| Formula | Symmetry | System | Method | Remark | Result | measured |
|---|---|---|---|---|---|---|
| TaPd$_{7}$ | C2/m | neutral vacancy on the Pd sublattice (V$_{\mathrm{Pd}}$) (next to 8 Pd and 4 Ta), Pd-rich limit, 32-atom supercell | r2SCAN+SOC | doubtful: it includes the strain energy of another functional's geometry | E$_{f}$ 1.7 eV | - |
| ordered Sn$_{0.125}$Si$_{0.875}$ | Cm | - | GGA-PBEsol | - | calculated bandgap energy 0.2 eV | - |
| YAG (Y$_{3}$Al$_{5}$O$_{12}$) | - | - | r²SCAN | - | elastic tensor component C$_{11}$ 336 GPa; elastic tensor component C$_{12}$ 113 GPa; elastic tensor component C$_{44}$ 115 GPa | C11 333.2 GPa (ultrasonic velocities), C12 111 GPa (single crystal, 300 K), C44 115 GPa (ultrasonic velocities) |
| WV$_{4}$C$_{5}$ | P3m1 | - | r²SCAN | - | calculated bandgap energy 0.0 eV | - |
| TiNb14Ir | Cmmm | - | r²SCAN | - | total DOS at the Fermi energy calculated with SOC 1.16 per eV per atom; cohesive energy with SOC 6.36 eV atom⁻¹ | - |
| In$_{2}$SbSe | P4/mmm | - | r2SCAN+rVV10 | metallic, and in good metals electrons carry most of the heat | κ$_{e}$ at 300 K (Wiedemann–Franz, PBEsol) 37 W/m·K; Pugh's ratio B/G 1.88; v$_{l}$ 3.92 km s⁻¹; v$_{t}$ 2.19 km s⁻¹; v$_{m}$ 2.43 km s⁻¹; Debye temperature 244 K; theoretical minimum κ$_{L}$ 0.52 W/m·K | - |
| Y$_{2}$Rh$_{3}$PdGa$_{4}$ | P$\bar{4}$m2 | - | r²SCAN | - | Drude plasma energy ħΩ_p 4.46 eV; root mean square (RMS) electron velocity on the Fermi surface 5.23 ×10⁵ m/s; product of resistivity and mean free path 13.7 ×10⁻¹⁶ Ω m²; minimum plasma frequency 3.60 eV; maximum Drude plasma frequency 4.83 eV; ρ$_{0λ}$ along the best axis 11.1 ×10⁻¹⁶ Ω m² | - |
| CsTlHfBr$_{6}$ | P$\bar{3}$1c | - | r2SCAN+rVV10 | - | distance to the convex hull 98 meV/atom; cohesion energy 3.62 eV atom⁻¹; mass density 4.56 g/cm^3; energy of formation including the spin-orbit interaction -1.523 eV atom⁻¹ | - |
| Sr$_{2}$(CN$_{2}$)Cl$_{2}$ | C2/m | N self-interstitial (N$_{\mathrm{i}}$) | HSE | - | (+1/0) donor level above the valence band 3.01 eV; donor ionization energy (+1/0) 2.45 eV; acceptor ionization energy (0/-1) 3.09 eV; (0/-1) acceptor level below the conduction band 2.38 eV; (-1/-2) double acceptor level above the valence band 4.13 eV; (-1/-2) double acceptor level below the conduction band 1.34 eV | - |
| K$_{4}$AgCu$_{3}$F$_{12}$ | Im$\bar{3}$m | - | r²SCAN | - | distance to the convex hull 4 meV/atom; cohesion energy 3.74 eV atom⁻¹; mass density 4.08 g/cm^3 | - |
| Gd3GaO | Pm-3m | - | r²SCAN | - | cutoff MFP giving half of the total lattice thermal conductivity at 300 K by the BTE with the r2SCAN meta-GGA 17.7 nm; fractional four-phonon contribution to the inverse lifetime of heat-carrying phonons at 300 K from Boltzmann transport theory at the r2SCAN level 11.7 % | - |
| half-Heusler ScRhTe | - | n-type carriers | r2SCAN + SOC | The undoped crystal's own electrons and holes change the coefficient by 10 μV/K or more up to 10¹⁹ per cm³ at 900 K, and the second set's often at heavier doping and lower temperature too. Those values hang on the gap, and on giving electrons and holes the same relaxation time. r2SCAN usually makes a gap too narrow. HSE06 gives these bands a gap of 0.91 eV | (PF/τ)_max (300 K) 25 ×10¹⁰ W/(m K² s); (PF/τ)_max (600 K) 63 ×10¹⁰ W/(m K² s); (PF/τ)_max (900 K) 98 ×10¹⁰ W/(m K² s) | - |
| Sr2Au6ZnSi | R-3m | - | r²SCAN | - | DOS at E$_{F}$ 0.35 per eV per atom | - |
| cubic SnF$_{3}$(100) on an orthorhombic YCuS$_{2}$(100) substrate | - | - | r2SCAN+rVV10 | - | work of interfacial separation 0.758 J m⁻²; shortest interatomic distance across the interface 2.24 Å; interface dipole potential step ΔV 0.135 eV | - |
| Cd$_{3}$HgZn$_{2}$Te$_{3}$Se$_{3}$ | Cm | - | r²SCAN | - | formation energy from the elements -0.6 eV atom⁻¹ | - |
| Ti$_{5}$Ge$_{3}$ contact on Si(100) | - | - | r2SCAN with HSE06 band edges | - | Schottky barrier Φ$_{n}$ 0.333 eV; Schottky barrier Φ$_{p}$ 0.786 eV | - |
| Ba$_{2}$Cu$_{4}$GaGe$_{3}$ | P$\bar{4}$m2 | - | r²SCAN | - | calculated bandgap energy 0.0 eV | - |
| Pb$_{3}$ZnNb$_{2}$O$_{9}$ | Cm | (13$\bar{1}$) surface plane | r²SCAN | - | specific surface energy 1.0 J m⁻² | - |
| HfTi$_{3}$O$_{5}$ | Imm2 | - | r2SCAN+U | - | mass density 5.97 g/cm^3; E$_{compound}$ − E$_{competing}$ phases 182 meV/atom; density of states at the Fermi level 0.14 per eV per atom | - |
| MnAg$_{10}$ | C2/m | - | r²SCAN | - | magnetic moment 0.4 μ_B/atom | - |
| TiWS$_{2}$Te$_{2}$ | P3m1 | - | rev-vdW-DF2 | - | cell volume per atom 23 Å³ per atom | - |
| Ag2BaSnSe4(010) covered by Zr(10-10) | - | - | r2SCAN+rVV10 | - | shortest interatomic distance across the interface 2.63 Å; interface dipole potential step ΔV -0.64 eV | - |
| Gd$_{5}$Y$_{3}$O$_{12}$ | I2$_{1}$2$_{1}$2$_{1}$ | (011) surface plane, outermost layer GdO$_{2}$, subsurface Y$_{2}$O$_{2}$, from the bulk band edges | HSE | - | surface electron affinity (EA) 0.5 eV | - |
| ZnInGaO4 | Cmcm | N on O's site, site 8g at 0.24 0.51 0.25 | r2SCAN with HSE06 band edges | - | emission bandwidth at 300 K for hole capture by a center of charge -1 0.43 eV | - |